GGA-PBEsol run on K2NbSbO6 in Fm-3m finished: calculated energy gap = 2.4 eV
r²SCAN+rVV10 run on SiSeS in I2_12_12_1 finished: density = 3.25 g/cm³, energy above the lowest-energy combination of other phases = 13 meV per atom, energy of cohesion = 4.15 eV per atom; vs lab value: SiSeS (phase not stated): density = 2.63 g/cm³ (orthorhombic, shock-synthesised)
HSE run on CuZnPS4 in I-4 finished: mean atomic volume = 19 A^3/atom
GGA-PBE run on cubic diamond (C) finished: Voigt–Reuss–Hill shear modulus = 520.0 GPa, polycrystalline Young's modulus (Hill) = 1114 GPa, elastic constant C11 = 1051 GPa, elastic constant C12 = 124.0 GPa, elastic constant C44 = 561.3 GPa; vs lab value: shear modulus = 540 GPa (diamond), Young's modulus = 1000 GPa (diamond, type IIa), C11 = 1075 GPa (diamond, single crystal, GHz-ultrasonic interferometry), C12 = 124 GPa (diamond, single crystal, 298 K, adiabatic), C44 = 576 GPa (diamond, 300 K)
r²SCAN run on KLiO2 in C2 finished: mean atomic volume = 13 A^3/atom
r²SCAN run on magnetite (Fe3O4) finished: maximum on-site magnetic moment = 3.62 μ_B, magnetization = 0.64 T, absolute value of the spin polarization at EF = 100 %, min(E_non-FM) − EFM = -241 meV per magnetic atom; vs lab value: ordered moment = 3.82 μB (for Fe, A site, polarized neutron diffraction), saturation magnetisation = 0.603 T (bulk value)
HSE run on TaRuSb in F-43m finished: calculated smallest direct band-gap energy Eg,dir = 2.61 eV
GGA-PBEsol run on Hf2Ti3N5 in Immm, selenium at the nitrogen position (next to 6 Ti), 20% Se finished: D(E) averaged from about 0.4 eV below to about 0.4 eV above EF = 0.523 states/eV per atom
MACE-MPA-0 (machine-learned potential) run on HfWN in P3m1 finished: mean atomic volume = 14 A^3/atom
r²SCAN run on TiNbSn in P6_3/mmc finished: density = 7.81 g/cm³, energy of cohesion = 5.11 eV per atom, D(EF) = 0.854 per eV per atom
GGA-PBE run on MgHgSe2 in P3m1 finished: formation enthalpy = -0.7 eV per atom
HSE06@PBE run on PbSnSeTe in R3m finished: calculated energy gap = 0.2 eV
r²SCAN run on BaAlGeBi in I4/mmm finished: mean atomic volume = 29 A^3/atom
r²SCAN run on Pd3Pb2S2 in R-3m finished: density = 9.09 g/cm³, energy of cohesion = 3.89 eV per atom, D(EF) = 0.26 per eV per atom; vs lab value: Pd3Pb2S2 (laflammeite, monoclinic): density = 9.41 g/cm³ (natural mineral, calculated from X-ray cell)
the learned potential PET-MAD, at its own relaxed structure and not DFT's run on BaHfSiO5 in C2/c finished: volume after relaxation with a machine learning potential = 14.22 A^3/atom, MLFF-predicted E_form after MLFF relaxation = -3.426 eV per atom, ML-potential decomposition energy (negative if stable, all structures relaxed with the same potential) = 40 meV per atom
GGA-PBEsol run on BaMg2BiAs in C2/m finished: bulk modulus = 41 GPa